Computed values

DFT-HSE06 predicts that Na2Sr2AsCl3 [R-3m] has a theoretical bandgap of 1.55 eV.

G0W0@r2SCAN predicts that thallium indium sulfide-III (start: r²SCAN) has a lowest direct r2SCAN+G0W0 bandgap of 2.21 eV and a direct QP gap minus fundamental QP gap (G_0W_0 from r2SCAN) of 1.10 eV. When TlInS2 (layered, C2/c) is measured, the smallest direct gap is 2.58 eV (10 K, absorption and reflection spectroscopy).

DFT-r2SCAN predicts that LiMg2Bi [Fm-3m] has a solar absorptance α_s (flat surface) of 29 %, a plasmonic FOM (−Re ε/Im ε) at 300 nm of 1.43, a reflectance at 300 nm of 71 %, a luminous transmittance in daylight (10 nm film) of 25 %, a polarization contrast in reflectance at 300 nm of 0 points and a plasma frequency anisotropy ω_p,mid/ω_p,max along the principal axes of 1.

r2SCAN+U predicts that RbNaCoO3 [Cmcm] has a maximum magnetic moment on an individual atom of 2.13 μB, a net magnetization of 0.00 T and an energy gain of the FM state over the most stable alternative spin configuration of -37 meV per magnetic atom.

PBEsol+DMFT at 600 K, paramagnetic predicts that spinel zinc iron oxide [Fd-3m] has a largest single-axis instantaneous local moment from dynamical mean-field theory of 4.75 μB, a maximum persistent local moment μ_loc (one Cartesian component, paramagnetic DMFT) of 4.7 μB and an E_g (DMFT, paramagnetic) of 4.2 eV. As measured, it has an optical gap of 1.9 eV (spinel, bulk).

DFT-PBEsol predicts that dinickel silicide [I4/mmm] (fixed Pt2Si cell) has a magnetic moment per atom of 0.00 Bohr magnetons per atom.

r2SCAN+rVV10 gives K2BaCu3As3 [P-62m] a volume per atom of 24.1 Å³ per atom.

DFT-r2SCAN predicts that CoMnSe4 [P2/m] has a mass density of 5.97 g/cm3, an energy relative to competing phases of 80 meV/atom, an atomisation energy per atom of 3.44 eV atom⁻¹ and a DOS at the Fermi level of 0.32 per eV per atom.